Calculated properties

| Formula | Symmetry | Case | experiment | Theory | Remark | Result |
|---|---|---|---|---|---|---|
| SrZnO<sub>2</sub> (strontium zincate) | Pna2<sub>1</sub> | - | - | r²SCAN | signs depend on the cell's orientation | piezoelectric stress coefficient (e15) -0.51 C/m²; piezoelectric stress coefficient (e24) -0.41 C/m²; piezoelectric stress coefficient (e31) -0.79 C/m²; piezoelectric stress coefficient (e32) -0.88 C/m²; piezoelectric stress coefficient (e33) 1.38 C/m² |
| CdAg<sub>2</sub>GeTe<sub>4</sub> | I-4 | - | - | HSE06 + SOC | - | undoped conductivity over relaxation time (600 K) 0.0065 ×10¹⁸ per Ω m s; undoped conductivity over relaxation time (900 K) 0.091 ×10¹⁸ per Ω m s |
| PdYAsO | P4/nmm | - | - | r²SCAN | - | width of hyperbolic range 1.45 eV; mean interband ε2 from 800 to 2500 nm 8.4 |
| Lu (lutecium) | R-3m | - | - | r²SCAN | - | states at the Fermi level per eV per atom of its element (Lu 5d) 0.60; states at the Fermi level per eV per atom of its element (Lu 4f) 0.002 |
| EuOs4Sb12 | Im-3 | - | - | r²SCAN+rVV10 | - | field gradient Vzz (Eu) 0.00 ×10²¹ V/m²; field gradient Vzz (Sb) -21.7 ×10²¹ V/m²; field gradient's asymmetry (Sb) 0.43; quadrupole coupling size (Sb) 285 MHz; highest NQR line (Sb) 82.6 MHz |
| monoclinic copper germanium sulphide | Cc | - | - | r²SCAN + SOC | The undoped crystal's own electrons and holes change the coefficient by 10 μV/K or more up to 10¹⁹ per cm³ at 600 K and up to 10¹⁹ at 900 K, and the second set's often at heavier doping and lower temperature too. Those values, of which some even have their sign reversed, hang on the gap, and on giving electrons and holes the same relaxation time. r2SCAN usually makes a gap too narrow. HSE06 gives these bands a gap of 1.20 eV | undoped Seebeck coefficient with scattering by density of states (300 K) -690 μV/K; undoped Seebeck coefficient with scattering by density of states (600 K) -330 μV/K; undoped Seebeck coefficient with scattering by density of states (900 K) -218 μV/K |
| ZnIrFe<sub>14</sub> | Cmmm | - | - | r²SCAN | - | magnetic moment 2.38 μB per atom |
| Hg<sub>2</sub>KF<sub>6</sub> | C2/m | - | - | r²SCAN+rVV10 | - | exfoliation energy 26.0 meV/Å²; exfoliation energy 91 meV/atom; layer states at Fermi level 0.24 per eV per atom; layer work function 7.20 eV; layer thickness between outermost nuclei 3.35 Å |
| Y2MgAl | Fm-3m | - | - | r²SCAN | - | interband ε2 (3 eV) 12; interband ε2 (5 eV) 4.7 |
| Hg3ZnS4 | P-43m | - | - | r²SCAN+rVV10 | - | shear modulus 17 GPa; Young's modulus 47 GPa |
| InNaGe | F-43m | Va<sub>Ge</sub><sup>0</sup>, cell size N<sub>atoms</sub> = 24 | - | LDA | - | density of states within about 0.4 eV of the Fermi level 0.153 states/eV per atom |
| Mn2FeGa | P4/mmm | - | Mn2FeGa (tetragonal Heusler (D0_22-type), I4/mmm): saturation moment per atom = 0.1775 μB (5 K, magnetometry) | r²SCAN | - | magnetic moment 0.00 μB per atom |
| wolframite-type magnesium tungsten oxide | - | - | band gap = 4.06 eV (wolframite, monoclinic), band gap = 4.06 eV (wolframite, direct, optical absorption) | HSE06 | - | theoretical least direct gap 4.94 eV; theoretical band gap with spin-orbit coupling 4.86 eV |
| Ca<sub>2</sub>Ba<sub>2</sub>Sb<sub>2</sub>O | I4/mmm | at T = 300 K | - | r²SCAN+rVV10 | - | lattice thermal conductivity 3.4 W/(m K); isotopically pure lattice thermal conductivity 3.4 W/(m K); lattice thermal conductivity in 100 nm grains 2.2 W/(m K); lattice thermal diffusivity 2.5 mm²/s; isochoric heat capacity 1.32 MJ/(m³ K); heat capacity weighted anharmonic linewidth percent of frequency 3.0 |
| Gd<sub>2</sub>Si<sub>2</sub>O<sub>7</sub> (gadolinium disilicate) | P2<sub>1</sub>/c | 155Gd Mössbauer spectrum | - | r²SCAN | - | mean isomer shift against a source in SmPd3 0.59 mm/s |
| YAlO3 | Pnma | - | - | HSE06 | - | theoretical band gap 7.37 eV |